compound & space group & case & functional & remark & result & observed \\
\hline
CdGa$_2$SiO$_6$ & P-3m1 & - & r2SCAN & - & lattice constant a 2.994 Å; lattice constant c 14.73 Å & - \\
Ba2AuAg3Sn4 & C222 & - & r2SCAN & - & lattice constant a 6.800 Å; lattice constant b 6.838 Å; lattice constant c 11.49 Å & - \\
Rb2OsF2Br4 & C2/m & - & HSE06 & - & lattice constant a 12.12 Å; lattice constant b 7.664 Å; lattice constant c 7.494 Å & - \\
mawsonite Cu$_6$Fe$_2$SnS$_8$ & - & - & r2SCAN & not the ground state & lattice constant a 7.592 Å; lattice constant c 5.295 Å; density 4.724 g/cm³; mean distance to the nearest neighbour 2.296 Å; shortest distance from Fe to its first shell of neighbours 2.310 Å; longest distance from Fe to its first shell of neighbours 2.315 Å & a = 10.745 Å (mawsonite, tetragonal, larger tetragonal cell, c = 1071.1 pm), density 4.65 g/cm³ (mawsonite, X-ray density, X-ray diffraction) \\
strontium calcium sulfide (SrCa$_3$S$_4$) & P4/mmm & +1.5% uniaxial strain along [110] & r2SCAN & - & lattice constant a 4.127 Å; lattice constant c 11.54 Å; density 2.840 g/cm³; mean distance to the nearest neighbour 2.839 Å; shortest distance from Ca to its first shell of neighbours 2.809 Å; longest distance from Ca to its first shell of neighbours 2.943 Å & - \\
dolerophanite (copper(II) oxysulfate) & - & - & r²SCAN+D3 & - & lattice constant a 9.297 Å; lattice constant b 6.268 Å; lattice constant c 7.581 Å; cell angle β 122.01 degrees & a = 9.355, b = 6.312, c = 7.628 Å (monoclinic dolerophanite, C2/m setting, x-ray diffraction, on the paper's own axes) \\
HfZr5C6 & C2/m & +2.25% biaxial strain in the (100) plane & r2SCAN & - & lattice constant a 17.13 Å; lattice constant b 3.399 Å; lattice constant c 5.885 Å; density 7.293 g/cm³; mean distance to the nearest neighbour 2.368 Å; shortest distance from C to its first shell of neighbours 2.359 Å & - \\
tantalum(V) oxide & C2/m & - & HSE06 & - & lattice constant a 8.614 Å; lattice constant b 6.675 Å; lattice constant c 5.888 Å; density 5.809 g/cm³; mean distance to the nearest neighbour 1.870 Å; β of the conventional cell 131.7 ° & Ta2O5 (L (β), orthorhombic, P21212): density 8.31 g/cm³ (11-fold superstructure cell, X-ray density) \\